First-principles data

Crystal & Space group & Theory & Remark & Result & experiment \\
\hline
Cu$_{3}$O$_{2}$(AsO$_{4}$) & Cmc2$_{1}$ & r²SCAN & Some of its fitted couplings may be false, so none of these values can be relied on & Curie–Weiss θ 20 K & - \\
NH$_{4}$VBP$_{2}$O$_{8}$(OH) & P2$_{1}$/c & r²SCAN+U & - & Curie–Weiss θ -4.8 K & - \\
Ac$_{2}$OsO$_{6}$ & P2$_{1}$/c & r²SCAN & - & Curie–Weiss θ -17 K & - \\
AgMnS$_{2}$ & P$\bar{1}$ & r²SCAN & - & Curie–Weiss θ -91 K; magnon bandwidth W 32 meV; maximum magnon velocity v$_{max}$ 14 km/s; slowest spin-wave velocity v$_{sw}$ 5.6 km/s & - \\
FrFeCr2O8 & P-3 & r²SCAN+U & - & Curie–Weiss θ -21 K & - \\
NaCo(SO4)2 & #12 & r²SCAN+U & - & Curie–Weiss θ -85 K & - \\
Ba$_{2}$MgV$_{2}$Si$_{4}$O$_{14}$ & P1 & r²SCAN+U & - & Curie–Weiss θ 172 K & - \\
Ba$_{3}$Ti$_{2}$VO$_{8}$ & P$\bar{3}$m1 & r²SCAN+U & - & Curie–Weiss θ -25 K & - \\
Be$_{4}$MnSe$_{5}$ & I$\bar{4}$ & r²SCAN & - & Curie–Weiss θ -14 K & - \\
RaVF$_{6}$ & C2/m & r²SCAN+U & - & Curie–Weiss θ 0.58 K & - \\
MnSn$_{2}$Se$_{3}$ & Pnma & r²SCAN & - & Curie–Weiss θ -241 K & - \\
Nb$_{2}$Mn$_{3}$Ir & C2/m & r²SCAN & - & Curie–Weiss θ -1190 K & - \\
TaVO$_{4}$ & C2/m & r²SCAN+U & - & Curie–Weiss θ -1.8 K & - \\
christelite (Cu$_{2}$Zn$_{3}$(SO$_{4}$)$_{2}$(OH)$_{6}$·4H$_{2}$O) & - & r²SCAN+U & - & Curie–Weiss θ -1.5 K & - \\
Rb$_{5}$Co$_{2}$O$_{4}$ & P$\bar{1}$ & r²SCAN & - & Curie–Weiss θ -343 K & - \\
NaFeF$_{6}$ & P4$_{2}$nm & r²SCAN+U & - & Curie–Weiss θ 0.79 K & - \\
Sr$_{3}$YFeO$_{6}$ & R$\bar{3}$c & r²SCAN+U & - & Curie–Weiss θ -14 K & - \\
V3NiP4 & Pm & r²SCAN & - & Curie–Weiss θ -156 K & - \\
K$_{2}$MnSi$_{3}$O$_{8}$ & P1 & r²SCAN+U & - & Curie–Weiss θ -1.1 K & - \\
beta-Sr$_{2}$CrO$_{4}$ & - & r²SCAN+U & - & Curie–Weiss θ 0.45 K & - \\
NiRh$_{2}$Ir$_{2}$ & Immm & r²SCAN & - & Curie–Weiss θ 14 K & - \\
Sr$_{2}$FeAuO$_{6}$ & C2/m & r²SCAN & - & Curie–Weiss θ -423 K & - \\
C$_{2}$H$_{14}$F$_{4}$N$_{2}$O$_{2}$V & P$\bar{1}$ & r²SCAN+U+rVV10 & - & Curie–Weiss θ 0.11 K & - \\
C26H30Cu2N4O10 & P-1 & r²SCAN+rVV10 & - & Curie–Weiss θ -105 K & - \\
Sr$_{2}$YRuO$_{6}$ (strontium yttrium ruthenate) & P2$_{1}$/c & r²SCAN & - & Curie–Weiss θ -199 K & Curie-Weiss temperature -292 K \\
FeOF (iron oxyfluoride) & Pmn2$_{1}$ & r²SCAN & - & Curie–Weiss θ -1460 K & - \\
Ca$_{3}$CoN$_{3}$ & Cmcm & r²SCAN & Some of its fitted couplings may be false, so none of these values can be relied on & Curie–Weiss θ -28 K & - \\
Hf3FeN & Cmcm & r²SCAN & - & Curie–Weiss θ -360 K & - \\
Sc$_{2}$CuSi$_{2}$ & C2/m & r²SCAN & - & Curie–Weiss θ 74 K & - \\
CrSnS3 & R-3 & r²SCAN+rVV10 & - & Curie–Weiss θ 62 K & - \\
Co$_{2}$ZnGa & P4/mmm & r²SCAN & With all its spins parallel, the crystal lies 30 meV per spin above this order in r2SCAN, which is far less than in the model. So its spins don't follow the model, and none of these values can be relied on & Curie–Weiss θ -804 K & - \\
orthorhombic perovskite GdRuO$_{3}$ & - & r²SCAN & - & Curie–Weiss θ 3.7 K & - \\